First-principles data

Crystal, Symmetry, System, Functional, Remark, Result, expt.
NbTi4N5, "I4/mmm, #139", -, SevenNet-0 (machine-learned potential), without LO-TO splitting, ω_max(Γ) 549 cm-1, -
CaMgTeSO8, "P3m1, #156", -, r2SCAN, -, me* 0.59 m_e, -
CaBe2P2, P-3m1, -, r2SCAN, -, αe 0.667; polaronic binding energy of a conduction electron 34 meV; m*_pol (electron) 0.55 m_e; Fröhlich electron-phonon coupling parameter for holes 0.456; E_bind of the hole polaron 23 meV; effective mass of the hole polaron 0.40 m_e, -
ScPdPtIn, "F-43m, #216", -, r2SCAN, -, real part of the dielectric function at 633 nm -6.1; Im(ε) at 633 nm 7.2, -
BaGa2O4, "P63, #173", -, HSE06, -, calculated electronic band gap 4.84 eV, -
Y3C2, P-3m1, -, r²SCAN+rVV10, -, V/N 21.0 Å³ per atom, -
cubic BAs, "F-43m, #216", -, r²SCAN-L, without LO-TO splitting, ω_max(Γ) 680 cm-1, "highest zone-centre phonon = 698 cm⁻¹ (zinc blende, single crystal, 294 K, Raman spectroscopy)"
Th2Cu2Sn, "Cmmm, #65", -, r²SCAN+rVV10, -, magnetization M 0.00 Bohr magnetons per atom, -
HfTiCSi, "Pmn21, #31", -, PET-MAD-S 1.6 (machine-learned potential), doubtful: it relaxed to a cell whose proportions differ from the given one's by over 8%, lowest Γ-point phonon frequency excluding acoustic modes (imaginary reported as negative) 97.02 cm-1, -
IrCo2AgAl4, R-3m, "(11-20) surface, 6.3 Å film", HSE06, doubtful: it includes the strain energy of another functional's geometry, specific surface energy 1.58 J m⁻², -
Cu2(SO4)3, "R-3, #148", -, r2SCAN, -, distance to the convex hull 38 meV atom⁻¹; cohesion energy 4.09 eV/atom; density 3.34 g cm⁻³, -
PtS(101)/BaTe3(001), -, -, r²SCAN+rVV10, -, interfacial work of separation 1.10 J m⁻²; minimum atom–atom distance between film and substrate 2.55 Å; potential step due to the interface dipole -0.13 eV, -
BaCu3O4, "Cmmm, #65", +4.5% uniaxial deformation along [001], PBEsol, -, magnetization M 0.05 Bohr magnetons per atom, -
Hf6IrN, "P-1, #2", -, r2SCAN, -, DOS at EF with SOC 0.46 per eV per atom; cohesive energy Ec including the spin-orbit interaction 6.66 eV/atom, -
Yb2Ge2O7, "Fd-3m, #227", absolute temperature 600 K, r2SCAN, -, κph 3.6 W/m-K; κ_lat without phonon-isotope scattering 3.6 W/m-K; lattice thermal conductivity at a grain size of 100 nm 2.7 W/m-K; phonon thermal diffusivity Dph 1.0 mm²/s; isochoric heat capacity per unit volume 3.53 MJ/(m³ K); heat-capacity-weighted mean anharmonic linewidth relative to frequency (%) 4.3, -
BaVO2(SeO3)F, "Pbca, #61", -, r²SCAN shifted to the HSE06 gap, -, direct absorption onset at α = 1 μm⁻¹ 4.60 eV; calculated offset of the absorption onset above the band gap 0.03 eV; direct absorption onset at α = 10 μm⁻¹ 4.72 eV; 589 nm absorption coefficient due to k-conserving transitions 0.00 per μm; limiting efficiency of a 0.5-micrometre-thick solar cell based on the direct absorption spectrum 0.0 %, -
BiGaO3, "Cm, #8", at 12 gigapascals, HSE06, doubtful: the cell may not be fully relaxed, calculated lowest direct bandgap 3.742 eV, -
Pd7Te4, "P21212, #18", -, r2SCAN, -, "resistivity × MFP, worst axis 32.6 ×10⁻¹⁶ Ω m²", -
NaInP2O7, P21/c, -, r2SCAN, -, vibrational frequency with the highest IR intensity 1112 cm-1; highest infrared intensity among the vibrational modes 1392 km/mol; sum of IR intensities 7226 km/mol; highest polar longitudinal optical phonon frequency 1268 cm-1, -
Nb2VRh9, "P4/mmm, #123", -, r2SCAN, -, real part of the dielectric function at 633 nm 1.3; Im(ε) at 633 nm 49, -
LiNiAmF6, "P-31c, #163", -, r²SCAN+U shifted to the HSE06 gap, -, direct absorption onset at α = 1 μm⁻¹ 3.69 eV; calculated offset of the absorption onset above the band gap 0.04 eV; direct absorption onset at α = 10 μm⁻¹ 6.04 eV; 589 nm absorption coefficient due to k-conserving transitions 0.00 per μm; limiting efficiency of a 0.5-micrometre-thick solar cell based on the direct absorption spectrum 0.4 %, -
chalcopyrite LiAlTe2, -, N substituting for Te, r²SCAN+rVV10 with HSE06 band edges, further charges may be stable, PL band width W(300 K) for electron capture by the 0 state 0.44 eV, -
Cs2KLuF6, "Fm-3m, #225", -, r2SCAN, -, me* 0.48 m_e, -
Sc2CoSiGe, "C2/m, #12", "Zr substituting for Sc (6-fold site), 1-in-12 replacement", HSE06, -, substitution energy E_sub -0.02 eV, -